DFT results

TiTaNi metallic glass (atomic ratio Ti:Ta:Ni = 59:33:8) / r²SCAN (remark: a learned potential made the glass; some cells are partly ordered) / electronic density of states at the Fermi energy 1.1 per eV per atom / bare Sommerfeld coefficient 3.0 ×10⁻⁴ k_B/K per atom
calcite-type AlBO₃ / first-order quasi-harmonic phonons in HSE06 (with r2SCAN's k-mesh correction) / HSE06 direction-averaged linear CTE at 300 K 5.4 ppm/°C / HSE06 mean CLTE, 300 K to 1000 K 7.2 ppm/°C / Grüneisen γ (300 K, HSE06) 1.17 / (∂P/∂T)_V at 300 K (HSE06) 3.41 MPa/K / Reuss bulk modulus BR at 300 K (HSE06) 210.2 GPa / heat capacity at constant pressure at 300 K by HSE06 70.0 J/(mol K) [experimental value: bulk modulus = 207.2 GPa (synchrotron powder XRD in a diamond anvil cell at room temperature)]
Ni7PdSi8 in P-1 / r²SCAN / isochoric heat capacity CV at T = 50 K 46 J/(mol K) / isochoric heat capacity CV at T = 100 K 163 J/(mol K) / isochoric heat capacity CV at T = 200 K 301 J/(mol K) / isochoric heat capacity CV at T = 298 K 349 J/(mol K) / isochoric heat capacity CV at T = 600 K 386 J/(mol K) / isochoric heat capacity CV at T = 1000 K 394 J/(mol K)
YMoB₂O₆ in R-3, no. 148 / r2SCAN, quasi-harmonic to first order, at constant pressure, with the electrons' part, if any / constant-pressure heat capacity Cp at 300 K computed with the r2SCAN functional 160 J/(mol K)
Ir-In-Ga compound Ir₂InGa in P4/mmm, no. 123 / r²SCAN / E_hull 34 meV per atom / cohesive energy per atom 5.18 eV per atom / DOS at EF 0.28 per eV per atom / unenhanced Sommerfeld coefficient γ 2.68 mJ/(mol K²) / mass per unit volume 15.44 g/cm3 / energy of formation including the spin-orbit interaction -0.279 eV per atom
YScCu4 in Immm / r²SCAN / E_hull 49 meV per atom / cohesive energy per atom 4.15 eV per atom / DOS at EF 0.57 per eV per atom / unenhanced Sommerfeld coefficient γ 8.04 mJ/(mol K²) / mass per unit volume 6.37 g/cm3
Ru-Pt compound Ru₃Pt in Imm2, no. 44, at the lattice parameters of Ru₃Ni / PBEsol+DMFT / electronic specific heat coefficient Cel/T 10.464 mJ/(mol K²)
Ag-Zn-Al compound Ag₂ZnAl in P2/m, no. 10 / r²SCAN / E_hull 37 meV per atom / cohesive energy per atom 2.71 eV per atom / DOS at EF 0.26 per eV per atom / unenhanced Sommerfeld coefficient γ 2.44 mJ/(mol K²) / mass per unit volume 8.00 g/cm3
Pd-Al-In compound Pd₆AlIn in Fm-3m, no. 225 / PBEsol+DMFT / electronic specific heat coefficient Cel/T 11.168 mJ/(mol K²)
cobalt palladium arsenide (CoPdAs₄) in P2/m, no. 10 / a learned potential, harmonic, at constant volume, without any electrons' part, on a structure that the potential relaxed and DFT didn't / harmonic heat capacity at 298 K by a learned potential 138.0 J/(mol K)
chromium phosphide (CrP₂) in C2/m, no. 12 / r²SCAN / E_hull 79 meV per atom / cohesive energy per atom 3.77 eV per atom / DOS at EF 0.20 per eV per atom / unenhanced Sommerfeld coefficient γ 1.41 mJ/(mol K²) / mass per unit volume 5.04 g/cm3
Ca-Rh-Pt compound Ca₂RhPt₃ in R-3m, no. 166 / r²SCAN / E_hull 0.0 meV per atom / cohesive energy per atom 5.36 eV per atom / DOS at EF 0.35 per eV per atom / unenhanced Sommerfeld coefficient γ 4.98 mJ/(mol K²) / mass per unit volume 11.6 g/cm3 / energy of formation including the spin-orbit interaction -0.902 eV per atom
Hf-Nb-Cr compound HfNbCr₄ in F-43m, no. 216 / r²SCAN / E_hull 102 meV per atom / cohesive energy per atom 4.36 eV per atom / DOS at EF 0.54 per eV per atom / unenhanced Sommerfeld coefficient γ 7.56 mJ/(mol K²) / mass per unit volume 9.36 g/cm3 / energy of formation including the spin-orbit interaction 0.098 eV per atom
cerium thorium telluride (Ce₂Th₂Te₇) in Cm, no. 8 / r2SCAN+rVV10 / E_hull 13 meV per atom / cohesive energy per atom 5.09 eV per atom / DOS at EF 0.03 per eV per atom / unenhanced Sommerfeld coefficient γ 0.7 mJ/(mol K²) / mass per unit volume 7.56 g/cm3 / energy of formation including the spin-orbit interaction -1.547 eV per atom
L10 IrV in P4/mmm, no. 123 / PBEsol+DMFT / electronic specific heat coefficient Cel/T 6.378 mJ/(mol K²)
amorphous In56Zn28Al16 oxide / r2SCAN+rVV10 (remark: a learned potential made the glass) / vibrational entropy (300 K) 2.59 k_B per atom / ZPE 64.0 meV per atom
PdNi₃TiZr₂As₄ in Pm, no. 6 / r²SCAN / E_hull 28 meV per atom / cohesive energy per atom 4.98 eV per atom / DOS at EF 0.15 per eV per atom / unenhanced Sommerfeld coefficient γ 3.8 mJ/(mol K²) / mass per unit volume 7.60 g/cm3
La-Ir-Al compound La₂Ir₃Al in R-3m, no. 166 / r²SCAN / E_hull 13 meV per atom / cohesive energy per atom 6.34 eV per atom / DOS at EF 0.34 per eV per atom / unenhanced Sommerfeld coefficient γ 4.86 mJ/(mol K²) / mass per unit volume 12.72 g/cm3 / energy of formation including the spin-orbit interaction -0.848 eV per atom
dysprosium rhodium carbide (DyRh₃C) in Pm-3m, no. 221 / r²SCAN / E_hull 17 meV per atom / DOS at EF 0.10 per eV per atom / unenhanced Sommerfeld coefficient γ 1.15 mJ/(mol K²) / mass per unit volume 11.28 g/cm3
Mn₄Be₃Si₃O₁₂S in P-43n, no. 218 / r2SCAN+U / lattice vibrational entropy at 50 K 18 J/(mol K) / lattice vibrational entropy at 100 K 80 J/(mol K) / lattice vibrational entropy at 200 K 225 J/(mol K) / lattice vibrational entropy at 298 K 356 J/(mol K) / lattice vibrational entropy at 600 K 665 J/(mol K) / lattice vibrational entropy at 1000 K 934 J/(mol K)
Mn-Al compound MnAl₆ in Cmcm, no. 63 / PBEsol+DMFT at 600 K with a fixed double counting / magnetic-ion contribution to the states at the poorer edge of the DMFT gap (0 if there is no gap or a wide band sets it) 0.00 % / electronic heat capacity coefficient by DMFT 5.81 mJ/(mol K²)
ferrous pseudobrookite (Ti₂FeO₅) / r2SCAN+U / isochoric heat capacity CV at T = 50 K 16.0 J/(mol K) / isochoric heat capacity CV at T = 100 K 55.2 J/(mol K) / isochoric heat capacity CV at T = 200 K 117.6 J/(mol K) / isochoric heat capacity CV at T = 298 K 150.4 J/(mol K) / isochoric heat capacity CV at T = 600 K 184.0 J/(mol K) / isochoric heat capacity CV at T = 1000 K 193.6 J/(mol K)
rubidium copper selenide (RbCu₃Se₂) in P-3m1, no. 164 / r2SCAN+rVV10 / lattice vibrational entropy at 50 K 50.4 J/(mol K) / lattice vibrational entropy at 100 K 114.0 J/(mol K) / lattice vibrational entropy at 200 K 200.4 J/(mol K) / lattice vibrational entropy at 298 K 256.2 J/(mol K) / lattice vibrational entropy at 600 K 358.2 J/(mol K) / lattice vibrational entropy at 1000 K 434.4 J/(mol K)
thallium mercury cadmium fluoride (TlHg₂CdF₈) in Pmmm, no. 47 / r²SCAN / E_hull 33 meV per atom / cohesive energy per atom 2.83 eV per atom / DOS at EF 0.09 per eV per atom / unenhanced Sommerfeld coefficient γ 2.5 mJ/(mol K²) / mass per unit volume 8.46 g/cm3 / energy of formation including the spin-orbit interaction -1.876 eV per atom